At the r2SCAN with independent particles and HSE06's gap level, Bi2Ge3O9 (P63/m, No. 176) shows a Abbe number of 33.3, a spread of the onset of absorption between polarisations of 0.11 eV, an electronic permittivity by independent particles of 3.50, a limiting solar efficiency of a film 500 nm thick of 0.0 % and an absorption coefficient at 589 nm of 0.00 per μm.

Experimentally, LaAlO3 (R-3c) has an electronic permittivity of 4.51 (perovskite, single crystal, FTIR reflectivity with factorized TO-LO fit). According to r2SCAN with independent particles and HSE06's gap, rhombohedral LaAlO3 (R-3c) has a Abbe number of 47.4, a spread of the onset of absorption between polarisations of 0.09 eV, an electronic permittivity by independent particles of 4.07, a limiting solar efficiency of a film 500 nm thick of 0.0 % and an absorption coefficient at 589 nm of 0.00 per μm.